beryllium magnesium selenide BeMg4Se5 (I-4, no. 82); DFT-PBEsol; V/N: 24.0 Å3/atom
ordered Hg0.5Zn0.5S (P3m1, no. 156); DFT-r2SCAN; electron density-of-states effective mass: 0.11 m_e; conduction-band effective DOS at 300 K: 9.7e+17 per cm³; E_CB2 − E_CB1: 1.87 eV; hole effective mass mp*: 1.1 m_e; valence-band density-of-states effective mass: 1.8 m_e; effective density of states for holes at T = 300 K: 5.9e+19 per cm³
SiO2 (P3_221, no. 154), calcium diffusing interstitially, α-quartz, +2 charge state; DFT-HSE06; ΔEm ([0 0 1] direction): 0.30 eV
magnesium chromium chloride MgCrCl6 (R-3, no. 148); DFT-PBEsol; V/N: 20.7 Å3/atom
C3H20Cl2N2O5Pt (P-1, no. 2), under 0.5 GPa; HSE06+D3(BJ); theoretical smallest direct gap: 3.771 eV
CsTlNbBr6 (C2/c); DFT-HSE06; theoretical band gap: 1.40 eV
niobium tin antimonide Nb6SnSb (Pm-3, no. 200); DFT-r2SCAN; plasma frequency: 3.10 eV; root-mean-square Fermi velocity: 2.34 ×10⁵ m/s; resistivity–mean free path product (ρλ): 14.8 ×10⁻¹⁶ Ω m²
TiWSn2 (P-1); DFT-r2SCAN; V/N: 20.4 Å3/atom
Ca2ZnPN (P2_1/m, no. 11); DFT-r2SCAN; high-frequency relative permittivity: 7.29; ionic permittivity: 8.79; refr. index: 2.70; birefringence: 0.323; sub-bandgap reflectance: 0.211; electronic polarizability αe: 15.1 Å³ per formula unit
MgIBr (C2/m); DFT-HSE06; theoretical band gap: 4.70 eV
Hg3Zn5SSe7 (Pm), neutral Zn vacancy (site 4 of 5), 32-atom cell, from the pure elements; r²SCAN+rVV10; E_form: 3.28 eV
calcium hafnium oxide Ca2HfO4 (Pbam, no. 55), temperature: 300, mass of: Hf, mass: 134.9; Boltzmann equation in r²SCAN, with Hf's mass set to 134.9; average lattice thermal conductivity at 300 K (BTE, r2SCAN) with the atomic mass of one element changed: 9.38 W/m-K; lattice thermal conductivity along the most conductive direction at 300 K (BTE, r2SCAN, atomic mass of one element changed): 14.71 W/m-K; smallest principal component of the lattice thermal conductivity tensor at 300 K from the Boltzmann transport equation with r²SCAN and a modified mass for one element: 6.50 W/m-K; κ_lat anisotropy ratio (max/min) at 300 K from the r2SCAN phonon BTE with mass substitution on a single element: 2.26; orientationally averaged lattice thermal conductivity κl at 300 K with monoisotopic elements and mass substitution on one species (Peierls–Boltzmann equation, r2SCAN): 9.45 W/m-K; mean fractional linewidth ⟨Γ/ω⟩ at T = 300 K from the phonon BTE (r2SCAN, one element assigned a different mass): 1.88 %
potassium beryllium antimonide KBeSb (P6_3/mmc, no. 194); rVV10; CBM effective mass: 0.49 m_e
CrRhGeO6 (P42nm); r²SCAN+U (remark: may be too low, without LO-TO splitting); maximum phonon frequency: 783 cm⁻¹
intermetallic Zr4Zn3Al (P4/mmm, no. 123); DFT-r2SCAN; CIELAB lightness: 77; CIELAB a*: 3; b* coordinate in CIELAB colour space: -2; chroma (C*ab): 3
In3PAs2 (I-4m2); DFT-r2SCAN; Debye temperature from elastic constants: 265.3 K
intermetallic CaLaPdPt (F-43m, no. 216); DFT-r2SCAN; C_abs/V of a small sphere in water (400–700 nm): 21 μm²/μm³; C_abs/V of a small sphere in water (700–1350 nm): 8.0 μm²/μm³
C10H11Cl4CuN3 (P-1, no. 2); r²SCAN+rVV10; mean Bader atomic volume of copper: 12.8 Å^3; mean Bader atomic volume of carbon: 10.1 Å^3; mean Bader atomic volume of nitrogen: 13.1 Å^3; mean Bader atomic volume of hydrogen: 4.8 Å^3; mean Bader atomic volume of chlorine: 31.9 Å^3
C10H8Br2Cl2Bi2Pt (P-1, no. 2); rev-vdW-DF2 (remark: doubtful: it includes the strain energy of another functional's geometry); E_form: 0.13 eV/atom
intermetallic ZrIr2Ni (P4/mmm, no. 123); DFT-r2SCAN; minimum optical phonon frequency ω_min at the Γ point (imaginary modes negative): 134.6 cm⁻¹; phonon-limited basal-plane resistivity at 300 K: 11.67 uOhm cm; c-axis resistivity due to electron-phonon scattering at 300 K: 15.17 uOhm cm; electron-phonon coupling constant λ: 0.310; electronic MFP λe (T = 300 K): 8.998 nm
intermetallic Ag5Au4Sn (C2/m, no. 12); DFT-r2SCAN; Ag 4d projected DOS at the Fermi level (states/eV per Ag atom): 0.044; Au 5d projected DOS at the Fermi level (states/eV per Au atom): 0.087; Sn 5s projected DOS at the Fermi level (states/eV per Sn atom): 0.12; Sn 5p projected DOS at the Fermi level (states/eV per Sn atom): 0.49
intermetallic Li5Ti7Os6 (P4/mmm, no. 123); r²SCAN+rVV10; highest magnetic moment on any atom: 0.39 μ_B; Js: 0.00 T; absolute spin polarisation at the Fermi level: 0.00 %; magnetic energy difference ΔE = E_other − EFM (lowest-energy other order): -12 meV per magnetic atom
intermetallic Ag6Zn5 (C2/m, no. 12); DFT-r2SCAN; unscreened Drude ħω_p: 7.14 eV; smallest principal value of unscreened ħω_p: 6.02 eV; lowest volume plasmon energy Ep: 8.66 eV; quasi-static Q_LSPR (−ε1/ε2) at 633 nm: 1.1; total solar absorptance of an opaque surface: 21 %; daylight transmittance of a 10 nm film: 23 %
Ni2Ge (P-62m), neutral Ge-on-Ni antisite (13-fold site), 27-atom cell, Ge-rich; DFT-PBEsol; E_form: 0.69 eV
intermetallic Co2NiCu3 (P3m1, no. 156); DFT-HSE06; DOS within ~0.2 eV of EF: 0.317 states/eV per atom; spin polarization ratio near the Fermi energy: -29.43 %; max. atomic spin moment ms: 2.104 μ_B
gallium aluminum nitride GaAl2N3 (P6_3mc, no. 186), ε_biax = -1% in the (0001) plane; DFT-PBEsol; minimum optical phonon frequency ω_min at the Γ point (imaginary modes negative): 85.39 cm⁻¹; mean phonon thermal conductivity κph at a temperature of 300 K: 160.8 W/m-K; in-plane (⊥ c) lattice thermal conductivity at 300 K: 194.2 W/m-K; c-axis lattice thermal conductivity at 300 K: 94.06 W/m-K; mean κ_lat of the monoisotopic crystal at T = 300 K: 169.1 W/m-K
Ba2MgSbAs (Cmc21); r²SCAN+rVV10; rms vibrational amplitude of barium along a single axis at T = 298 K: 0.121 Å; rms vibrational amplitude of magnesium along a single axis at T = 298 K: 0.122 Å; rms vibrational amplitude of antimony along a single axis at T = 298 K: 0.115 Å; rms vibrational amplitude of arsenic along a single axis at T = 298 K: 0.105 Å
cesium sodium thallium fluoride Cs2NaTlF6 (Fm-3m, no. 225), holes; HSE06 with spin–orbit coupling (remark: The holes are so heavy that they may hop rather than move in bands, which the calculation assumes); (S²σ/τ)_max at T = 300 K: 15 ×10¹⁰ W/(m K² s); (S²σ/τ)_max at T = 600 K: 18 ×10¹⁰ W/(m K² s); (S²σ/τ)_max at T = 900 K: 19 ×10¹⁰ W/(m K² s)
beta-RbCrCl3 (C2/m, no. 12); MS-B86bl; theoretical band gap: 0.82 eV
scheelite-type DyNbO4, H(i); DD-RSH-CAM (remark: 4f levels left out); donor level (1+/0) above Ev: 4.79 eV; donor level (1+/0) below Ec: 1.83 eV; acceptor level (0/1-) above Ev: 5.12 eV; acceptor level (0/1-) below Ec: 1.50 eV
intermetallic BaIr2 (P6/mmm, no. 191); DFT-r2SCAN (remark: metallic, and in good metals electrons carry most of the heat); ratio of bulk modulus to shear modulus: 2.96; longitudinal speed of sound: 3.63 km s⁻¹; shear sound velocity: 1.75 km s⁻¹; average speed of sound: 1.97 km s⁻¹; Debye characteristic temperature: 198 K; minimum phonon thermal conductivity: 0.45 W/m-K; vs lab value: BaIr2 (Fd-3m): Debye temperature 147 K (polycrystal, calorimetric, T³ term of the low-temperature heat capacity)
MgNi2AuN (P4/mmm); r²SCAN+rVV10; DOS within ~0.2 eV of EF: 0.653 states/eV per atom